{"formula": "BaAuBi3", "sg": "Pmn21, #31", "xc": "r2SCAN+rVV10", "energy above hull [meV/atom]": 98, "cohesive energy [eV/atom]": 3.19, "states at Fermi level [per eV per atom]": 0.41, "unenhanced Sommerfeld coefficient [mJ/(mol K²)]": 4.85, "density [g/cm³]": 9.88, "formation energy with spin-orbit coupling [eV/atom]": -0.451}
{"formula": "Y2Ru2O7", "sg": "Fd-3m", "case": "-3% biaxial strain in the (001) plane, other dimensions held", "xc": "PBEsol+DMFT", "electronic heat capacity coefficient γ [mJ/(mol K²)]": 135.7}
{"formula": "NiGe2SeTe2", "sg": "I4/mmm, #139", "xc": "PBEsol+DMFT", "remark": "not the ground state", "electronic heat capacity coefficient γ [mJ/(mol K²)]": 24.426}
{"formula": "La2Rh3In5", "sg": "Cmc21, #36", "xc": "DFT (r2SCAN)", "energy above hull [meV/atom]": 40, "cohesive energy [eV/atom]": 4.30, "states at Fermi level [per eV per atom]": 0.56, "unenhanced Sommerfeld coefficient [mJ/(mol K²)]": 13.3, "density [g/cm³]": 8.65}
{"formula": "δ′-NbN", "xc": "PBEsol+DMFT", "electronic heat capacity coefficient γ [mJ/(mol K²)]": 1.052, "measured": "NbN (phase not stated): Sommerfeld coefficient = 2.6 mJ/(mol K²) (low-temperature specific heat)"}
{"formula": "Cr3Ir", "sg": "Pm-3m, #221", "xc": "PBEsol+DMFT", "electronic heat capacity coefficient γ [mJ/(mol K²)]": 17.116}
{"formula": "Pd5AgAu6", "sg": "Cmmm, #65", "xc": "DFT (r2SCAN)", "energy above hull [meV/atom]": 8, "cohesive energy [eV/atom]": 3.77, "states at Fermi level [per eV per atom]": 0.35, "unenhanced Sommerfeld coefficient [mJ/(mol K²)]": 10.0, "density [g/cm³]": 15.44, "formation energy with spin-orbit coupling [eV/atom]": -0.117}
{"formula": "pyrochlore Ca2Sb2O7", "xc": "DFT (r2SCAN)", "isochoric heat capacity (50 K) [J/(mol K)]": 20, "isochoric heat capacity (100 K) [J/(mol K)]": 77, "isochoric heat capacity (200 K) [J/(mol K)]": 163, "isochoric heat capacity (298 K) [J/(mol K)]": 207, "isochoric heat capacity (600 K) [J/(mol K)]": 253, "isochoric heat capacity (1000 K) [J/(mol K)]": 266}
{"formula": "ZrWTiN2", "sg": "Cc, #9", "xc": "PBEsol+DMFT", "electronic heat capacity coefficient γ [mJ/(mol K²)]": 2.725}
{"formula": "AgIn7", "sg": "Fm-3m", "xc": "DFT (r2SCAN)", "cohesive energy [eV/atom]": 2.43, "states at Fermi level [per eV per atom]": 0.39, "unenhanced Sommerfeld coefficient [mJ/(mol K²)]": 7.36, "density [g/cm³]": 7.58}
{"formula": "Sc6As2Te3Se", "sg": "C2/m", "xc": "DFT (r2SCAN)", "energy above hull [meV/atom]": 39, "cohesive energy [eV/atom]": 4.80, "states at Fermi level [per eV per atom]": 0.48, "unenhanced Sommerfeld coefficient [mJ/(mol K²)]": 13.4, "density [g/cm³]": 5.32, "formation energy with spin-orbit coupling [eV/atom]": -1.525}
{"formula": "Rb3TaS4", "sg": "Pnma, #62", "xc": "r2SCAN+rVV10", "isochoric heat capacity (50 K) [J/(mol K)]": 92.8, "isochoric heat capacity (100 K) [J/(mol K)]": 140.0, "isochoric heat capacity (200 K) [J/(mol K)]": 173.6, "isochoric heat capacity (298 K) [J/(mol K)]": 185.6, "isochoric heat capacity (600 K) [J/(mol K)]": 196.0, "isochoric heat capacity (1000 K) [J/(mol K)]": 198.4}
{"formula": "Zr3Ti2Co4", "sg": "C2/m", "xc": "DFT (r2SCAN)", "energy above hull [meV/atom]": 163, "cohesive energy [eV/atom]": 5.20, "states at Fermi level [per eV per atom]": 0.70, "unenhanced Sommerfeld coefficient [mJ/(mol K²)]": 14.85, "density [g/cm³]": 7.02}
{"formula": "LaRu2P", "sg": "Cmcm", "xc": "DFT (r2SCAN)", "energy above hull [meV/atom]": 85, "cohesive energy [eV/atom]": 5.80, "states at Fermi level [per eV per atom]": 0.45, "unenhanced Sommerfeld coefficient [mJ/(mol K²)]": 4.24, "density [g/cm³]": 8.47}
{"formula": "Ba2In3Ga4Sn", "sg": "P-4m2, #115", "xc": "DFT (r2SCAN)", "energy above hull [meV/atom]": 29, "cohesive energy [eV/atom]": 3.06, "states at Fermi level [per eV per atom]": 0.28, "unenhanced Sommerfeld coefficient [mJ/(mol K²)]": 6.5, "density [g/cm³]": 6.35, "formation energy with spin-orbit coupling [eV/atom]": -0.472}
{"formula": "MgPt", "sg": "P4/mmm, #123", "xc": "DFT (r2SCAN)", "energy above hull [meV/atom]": 0.0, "cohesive energy [eV/atom]": 4.61, "states at Fermi level [per eV per atom]": 0.20, "unenhanced Sommerfeld coefficient [mJ/(mol K²)]": 0.92, "density [g/cm³]": 11.79, "formation energy with spin-orbit coupling [eV/atom]": -0.873, "measured": "MgPt (P213): formation enthalpy = -157 kJ/mol (at 298 K, by solution calorimetry)"}